compound & space group & system & method & remark & result & expt. \\
\hline
hexagonal InPt$_2$ & #194 & -2% equibiaxial strain in (0001) & MACE-MPA-0 (machine-learned potential) & - & energy relative to the unstrained structure 16.31 meV per atom; average in-plane stress (tensile positive) -7.846 GPa & - \\
hexagonal Ge$_2$Mg$_3$PtY$_3$ & #189 & - & DFT (r2SCAN) & - & elastic stiffness constant C$_{11}$ 139 GPa; elastic stiffness constant C$_{12}$ 36.7 GPa; elastic stiffness constant C$_{13}$ 57.3 GPa; elastic stiffness constant C$_{33}$ 136 GPa; elastic stiffness constant C$_{44}$ 73.9 GPa & - \\
Heusler DyPd₂Sn & - & - & DFT (r2SCAN) & - & (1/ρ)(dρ/dT) at 300 K 0.34 % per K; specific electrical resistance at 77 K 21 uOhm cm; electrical resistivity ρ at 300 K of a 8 nm wire oriented along the most favourable of the three axes 110 uOhm cm; current-weighted average electron MFP ⟨ℓ⟩ at 300 K 2.4 nm; τ$_{Drude}$ (300 K) 2.8 fs; electronic thermal conductivity LσT at 300 K (Wiedemann–Franz) 8.5 W/mK & - \\
monoclinic BaF$_7$MoZn & #14 & - & DFT (r2SCAN) & - & shear modulus μ 21 GPa; Young's modulus E 57 GPa & - \\
CsNaZnBr4 & P21/m & - & r²SCAN+rVV10 & - & ⟨V$_{Bader}$⟩(Cs) 39.0 Å^3; ⟨V$_{Bader}$⟩(Na) 10.4 Å^3; ⟨V$_{Bader}$⟩(Zn) 13.2 Å^3; ⟨V$_{Bader}$⟩(Br) 40.8 Å^3 & - \\
beta-tellurium monoiodide & - & two-dimensional crystal, 2-layer stack & r²SCAN+D3(BJ) & - & mean distance to the closest neighbouring atom 2.901 angstrom; vertical height h between the lowest and highest atoms 13.78 angstrom; average interlayer spacing 7.887 angstrom & - \\
tetragonal Al$_4$C$_2$SSe & #82 & - & r²SCAN with HSE06 band edges & - & p-type pinning level above the valence band edge 1.12 eV; n-type doping limit below the CBM -0.89 eV & - \\
cubic Au$_5$La & #216 & - & DFT (LDA) & - & E$_{form}$ -0.5 eV atom⁻¹ & - \\
Zr2Ti3Ge4 & P21/c & - & DFT (r2SCAN) & - & average QTAIM charge of Zr 1.38 e; average QTAIM charge of Ti 1.19 e; average QTAIM charge of Ge -1.59 e & - \\
rhombohedral HgMg$_3$S$_2$Te$_2$ & #160 & - & MACE-MPA-0 (machine-learned potential) & - & lowest zone-center optical phonon frequency (negative if imaginary) 21.51 1/cm & - \\
CsUTiSe5 & Pmma & - & r²SCAN+rVV10 & - & Ti 3d-band center vs. E$_F$ (occupied states) -2.75 eV; 4p orbital population per Se atom (occupied states) 4.4; Se 4p-band center vs. E$_F$ (occupied states) -2.71 eV & - \\
orthorhombic Cu$_3$HRh & #74 & - & DFT (r2SCAN) & - & mass density 9.53 g/cm^3; energy relative to competing phases -6 meV per atom; cohesion energy 3.91 eV atom⁻¹; total density of states (TDOS) at E$_F$ 0.44 per eV per atom & - \\
FeNi4 & I4/m & - & DFT (PBEsol) & - & electron-phonon resistivity at 300 K 2 uOhm cm & FeNi4 (fcc solid solution, Fm-3m): resistivity 14.5 μΩ cm (295 K) \\
orthorhombic AtBaH$_2$ & #69 & - & r²SCAN+rVV10 & - & effective electron mass in the a direction 0.42 mₑ; electron effective mass along [010] 0.43 mₑ; conduction-band effective mass along c 11 mₑ & - \\
TiSn3O6 & R3 & - & DFT (r2SCAN) & - & E$_{form}$ -2.1 eV atom⁻¹ & - \\
BaTb2PdO5 & Pnma & - & DFT (PBEsol) & - & shear modulus μ 57 GPa; Young's modulus E 146 GPa & - \\
triclinic CuInS$_5$Zn$_3$ & #1 & zinc vacancy ($\mathrm{V_{Zn}}$), 1a (0.99, 0.4, 0.79) & r²SCAN with HSE06 band edges & further charges may be stable & ZPL (e⁻ capture at q = -1) 1.39 eV; structural relaxation energy after a defect of charge -1 captures an electron 0.17 eV; average phonon energy for electron capture in charge state -1 29 meV; lower-bound estimate of the Huang–Rhys parameter S for electron trapping in charge state -1 5.8; classical barrier for electron capture by multiphonon emission at a center of charge -1 2.26 eV; peak emission energy E$_{em}$ for electron capture at charge -1 (if radiative) 1.23 eV & - \\
monoclinic Mo$_3$Na$_2$O$_{12}$Zr & #15 & - & hybrid DFT (HSE06) & - & computed electronic band gap 4.2 eV & - \\
tetragonal HfMgPd$_2$Sb$_2$ & #122 & - & DFT (r2SCAN) & - & K$_0$ 109 GPa & - \\
monoclinic CsKO$_2$Pd & #12 & constrained to the KRbPdO$_2$ lattice & hybrid DFT (HSE06) & - & lowest zone-center optical phonon frequency (negative if imaginary) 56.86 1/cm & - \\
cubic indium phosphide & #216 & sulfur-for-phosphorus substitution adjacent to a tin-for-indium substitution ($\mathrm{S_{P}}$–$\mathrm{Sn_{In}}$) & hybrid DFT (HSE06) & - & metastable (+1/+2) charge transition level above the VBM 1.12 eV; metastable (+1/+2) charge transition level below the CBM 0.23 eV; metastable (0/+1) charge transition level above the VBM 1.09 eV; metastable (0/+1) charge transition level below the CBM 0.26 eV & - \\
triclinic CdO$_8$P$_2$Zn$_2$ & #2 & - & DFT (r2SCAN) & - & formation energy relative to the convex hull 8 meV per atom; cohesion energy 4.67 eV atom⁻¹; mass density 4.71 g/cm^3 & - \\
monoclinic Ge$_6$STe$_5$ & #12 & - & MACE-MPA-0 (machine-learned potential) & - & VRH shear modulus G 31.22 GPa; modulus of elasticity (Hill average) 77.55 GPa; Poisson's ratio from the Hill-averaged bulk and shear moduli 0.242; speed of sound (longitudinal, polycrystalline) 3.942 km s⁻¹; transverse acoustic velocity v$_T$ in polycrystalline form 2.300 km s⁻¹; θ$_D$ from the mean sound velocity 256.6 K & - \\
monoclinic AsCuO$_4$ & #12 & - & r²SCAN+rVV10 & - & cell volume per atom 10 Å³ per atom & - \\
rhombohedral Cu$_2$Li$_7$N$_3$ & #166 & - & DFT (r2SCAN) & - & computed electronic band gap 0.3 eV & - \\
La2Ti2O7 & Cmc21 & (010) surface, ending in O over LaO, from the bulk band edges & DFT (r2SCAN) & - & surface electron affinity 3.4 eV & - \\
NdPdZn & P-62m & - & DFT (r2SCAN) & - & mass density 8.39 g/cm^3; energy relative to competing phases 12 meV per atom; total density of states (TDOS) at E$_F$ 0.63 per eV per atom & - \\
orthorhombic Ag$_2$Ca$_3$Ir & #65 & - & DFT (r2SCAN) & - & density of states at the Fermi energy including spin-orbit interaction 0.37 per eV per atom & - \\
tetragonal NbPdTiZn & #99 & - & DFT (r2SCAN) & - & EFG V$_{zz}$ (Ti) -1.87 ×10²¹ V/m²; Ti-site field-gradient asymmetry parameter 0.00; Ti NQCC (absolute value) 11.1 MHz; highest nuclear quadrupole resonance frequency of titanium 2.39 MHz; EFG V$_{zz}$ (Nb) -0.63 ×10²¹ V/m²; Nb-site field-gradient asymmetry parameter 0.00 & - \\
RhIr3ZnB3 & Pmmm & - & DFT (r2SCAN) & - & elastic stiffness constant C$_{11}$ 548 GPa; elastic stiffness constant C$_{12}$ 143 GPa; elastic stiffness constant C$_{13}$ 168 GPa; elastic stiffness constant C$_{22}$ 485 GPa; elastic stiffness constant C$_{23}$ 187 GPa; elastic stiffness constant C$_{33}$ 360 GPa & - \\
4H-silicon carbide & - & phosphorus-for-silicon substitution adjacent to the silicon vacancy ($\mathrm{P_{Si}}$–$\mathrm{V_{Si}}$) & hybrid DFT (HSE06) & P_Si–v_Si(+1) can rearrange into a lower defect; P_Si–v_Si can rearrange into a lower defect; v_Si can rearrange into a lower defect & complex binding energy for $\mathrm{P_{Si}}^{•}$ + $\mathrm{V_{Si}}^{×}$ ⇌ ($\mathrm{P_{Si}}$-$\mathrm{V_{Si}}$)$^{•}$ (positive = bound) 0.11 eV & - \\
orthorhombic strontium peroxide & #63 & - & G0W0+BSE & - & binding energy E$_{bind}$ of the lowest momentum-direct exciton 2.523 eV; refractive index at 589 nm including excitonic effects 1.656 & - \\